Simulation summary

When Zn4O3S [I-42m] (at 4 GPa) is calculated with GGA-PBEsol (remark: doubtful), the average electronic part of the relative permittivity is 5.764 and the mean long-wavelength refractive index is 2.401.
When corundum-type In2O3 [R-3c] (+1.5% biaxial strain in the (11-20) plane, other dimensions held) is calculated with GGA-PBEsol (remark: doubtful), the average electronic part of the relative permittivity is 5.349 and the mean long-wavelength refractive index is 2.313. Experiment gives unstrained In2O3 (Ia-3) an electronic permittivity of 4.08 (single crystal) and a refractive index of 2.093 (at 589.3 nm, minimum-deviation prism).
We ran GGA-PBEsol on LaTeO3F [P-1] and found that its average electronic part of the relative permittivity is 3.334 and its mean long-wavelength refractive index is 1.826.
When In2SeBr6 [I4/m] is calculated with GGA-PBEsol, the average electronic part of the relative permittivity is 7.216 and the mean long-wavelength refractive index is 2.686.
When LiAg3TiSe4 [P-43m] is calculated with GGA-PBEsol, the average electronic part of the relative permittivity is 6.902, the mean long-wavelength refractive index is 2.627 and the refractive index difference ne − no is 0.000.
When Cs2SnF3Br [I4mm] is calculated with r²SCAN, the average electronic part of the relative permittivity is 2.621, the mean long-wavelength refractive index is 1.619 and the refractive index difference ne − no is -0.069.
We ran GGA-PBEsol on K2AsBr5 [C2] and found that its average electronic part of the relative permittivity is 3.124 and its mean long-wavelength refractive index is 1.767.
We ran GGA-PBEsol on BaYCuSe3 [Cmcm] (remark: doubtful) and found that its average electronic part of the relative permittivity is 7.931 and its mean long-wavelength refractive index is 2.816.
We ran r²SCAN on Na2HPS4 [Cm] and found that its average electronic part of the relative permittivity is 3.434 and its mean long-wavelength refractive index is 1.853.
We ran SOGGA11 on Rb2TeBr4I2 [I4/m] and found that its average electronic part of the relative permittivity is 2.790, its mean long-wavelength refractive index is 1.670 and its refractive index difference ne − no is 0.113.
When SnC [P42/mnm] is calculated with r²SCAN (remark: doubtful), the average electronic part of the relative permittivity is 8.880 and the mean long-wavelength refractive index is 2.980.
We ran DFT-LDA on zinc-blende BeO and found that its average electronic part of the relative permittivity is 3.109, its mean long-wavelength refractive index is 1.763 and its refractive index difference ne − no is 0.000. As measured, BeO (P63mc) has an electronic permittivity of 3 (optical dielectric constant) and a size of the birefringence of 0.014 (single crystal). As measured, BeO (hexagonal, P63mc) has a refractive index of 1.719 (293 K).